HSE gives Cu3SbTe4 in No. 121 a calculated band gap of 0.0 eV.
r2SCANh gives ThOS (thorium oxysulfide) in No. 129 (single point on the r2SCAN geometry) a calculated band gap of 2.1 eV. When it is measured, the optical gap is 2.22 eV (at an unstated temperature, by optical absorption, on a single crystal).
HSE predicts that Ag3P2O8 in No. 14 has a calculated band gap of 1.5 eV.
HSE gives the (11-20) surface of HfNbWC3 in P3m1 (4.7 Å film) a calculated band gap of 0.0 eV.
HSE predicts that Rb2U3MoO12 in C2/m has a calculated band gap of 1.2 eV.
r²SCAN gives In2Cs2As2O7 in No. 44 a calculated band gap of 3.2 eV.
r²SCAN gives InLa2Si2 in No. 55 a calculated band gap of 0.0 eV.
HSE predicts that Cr2Ga2Bi2O9 in No. 55 has a calculated band gap of 3.1 eV.
HSE predicts that In2Pd6Sc in No. 189 has a calculated band gap of 0.0 eV.
HSE predicts that NaMg2GaS4 in I-42m has a calculated band gap of 4.2 eV.
BLYP predicts that Ti2Ir3Al in P4/mmm has a calculated band gap of 0.0 eV.
r²SCAN gives ErKO2 in No. 166 (remark: 4f levels left out) a calculated band gap of 4.6 eV.
HSE06+D3 predicts that tetragonal lanthanum oxychloride in No. 129 has a calculated band gap of 5.6 eV.
DD-PBE0 predicts that HfMg2O4 in No. 227 (pressurized to 12 GPa) has a calculated band gap of 7.5 eV.
HSE predicts that C15H15FN2O2 in P-1 has a calculated band gap of 4.3 eV.
HSE gives AgRb2BrCl6 in No. 139 a calculated band gap of 0.7 eV.
HSE gives CoTiLiH6 in No. 216 a calculated band gap of 0.2 eV.
HSE gives Ru2CaSrO6 in No. 123 (lattice parameters set to SrCaSn2O6 values) a calculated band gap of 0.0 eV.
HSE predicts that HfPuCl6 in No. 12 has a calculated band gap of 0.0 eV.
r²SCAN gives In6S7 (hexaindium heptasulfide) in No. 11 a calculated band gap of 0.5 eV. When it is measured, the band gap is 0.64 eV (single crystal, electrical conductivity and Hall coefficient against temperature).
HSE predicts that Cs2SnO2 in P-1 has a calculated band gap of 2.3 eV.
LAK gives AlAg2 in No. 65 a calculated band gap of 0.0 eV.
rVV10+SOC gives LaRuIrAsP in C2221 a calculated band gap of 0.0 eV.
HSE predicts that Nb3YO9 in No. 15 has a calculated band gap of 5.4 eV.